DFT results

With r2SCAN+rVV10, we obtain for amorphous Ge₂₃S₉Sb₁₅Te₅₃ (remark: a learned potential made the glass) a density of 5.351 g/cm³, a Young's modulus of 22.1 GPa, a mean coordination of 2.75, a mean bond length of 2.705 Å and a formation energy of -0.00129 eV/atom.
Calculations on AgIrF₇ (Pnma) with r2SCAN yield a mean Bader basin volume (Ag) of 15.6 Å³, a mean Bader basin volume (Ir) of 10.8 Å³ and a mean Bader basin volume (F) of 15.3 Å³.
With r2SCAN+rVV10, we obtain for C2H12Br4HgN2O (P21/m) a mean Bader basin volume (N) of 12.3 Å³, a mean Bader basin volume (H) of 3.8 Å³, a mean Bader basin volume (Hg) of 24.1 Å³, a mean Bader basin volume (C) of 8.0 Å³, a mean Bader basin volume (O) of 18.9 Å³ and a mean Bader basin volume (Br) of 37.2 Å³.
Calculations on Cd₄BeS₅ (I4̄) with r2SCAN yield an electron density of states mass of 0.20 m_e, an effective density of conduction states at 300 K of 2.2e+18 per cm³, a distance to the next conduction band of 2.79 eV, a hole mass of 1.0 m_e, a hole density of states mass of 2.4 m_e and an effective density of valence states at 300 K of 9.6e+19 per cm³.
With r2SCAN with HSE06 band edges, we obtain for amorphous SiO₂ with a CoTa overlayer (remark: a learned potential made the glass; doubtful) a hole barrier of 5.135 eV.
With r2SCAN, we obtain for MgIn₃ (Pm3̄m) a reflectance (450 nm) of 90 %, a reflectance (550 nm) of 90 %, a reflectance (633 nm) of 90 % and a reflectance (650 nm) of 90 %.
With r2SCAN+rVV10, we obtain for RbSrAsS4 (P21/m) an electron density of states mass of 0.97 m_e, an effective density of conduction states at 300 K of 2.4e+19 per cm³, a distance to the next conduction band of 0.25 eV, a hole mass of 1.1 m_e, a hole density of states mass of 3.4 m_e and an effective density of valence states at 300 K of 1.6e+20 per cm³.
With PBEsol, we obtain for RbTlCuAuI₄ (C2) (under uniaxial strain of -0.5% in the [100] direction) a volume of 37.0 Å³/atom.
Calculations on HgCdSnSe₄ (I4̄) with r2SCAN+rVV10 shifted to the HSE06 gap yield a theoretical onset above band gap of 0.05 eV, an onset of direct absorption at 10 per μm of 2.46 eV, a direct absorption at 589 nm of 6.4 per μm and an efficiency of an ideal solar cell 0.5 μm thick by direct absorption of 31.0 %.
Calculations on Ca₂Cu₆As₅ (I4/mmm) with r2SCAN yield a reflectance (450 nm) of 42 %, a reflectance (550 nm) of 48 %, a reflectance (633 nm) of 47 % and a reflectance (650 nm) of 45 %.
Calculations on C₃₂H₂₂CuF₂N₆S₄ (C2/m) with r2SCAN+rVV10 yield a hole mass (along b) of 22 m_e.
With r2SCAN, we obtain for PbHg2ZnSe4 (Pm) a lowest optical phonon at the zone centre (negative if imaginary) of 11.85 cm⁻¹.
With r2SCAN, we obtain for hexagonal Na₃Sb (P6₃/mmc) a volume of 29.1 Å³/atom. Experimentally, it has a volume of 29.48 Å³/atom (diffraction).
Calculations on Ti3Mo2 (R-3m) with optB88-vdW yield an energy of formation of -0.13 eV/atom.
Calculations on HfZrNbN₃ (P6₃mc) with PET-OMat-S (machine-learned potential) yield a lowest optical phonon at the zone centre (negative if imaginary) of 60.74 cm⁻¹.
With r2SCAN, we obtain for NaCu₂NbS₄ (Ama2) (remark: signs depend on the cell's orientation) a second-harmonic coefficient (d31) of 8.32 pm/V, a second-harmonic coefficient (d32) of -6.43 pm/V and a second-harmonic coefficient (d33) of -0.81 pm/V.